[lab-measured] VSbFe (MgAgAs type (half-Heusler), F-43m, Z = 4): cell volume V = 197.4 Å³
[lab-measured] Sc2P3H3O9 (P63/m, 34 atoms per cell, 293 K, diffraction): cell volume V = 459.8 Å³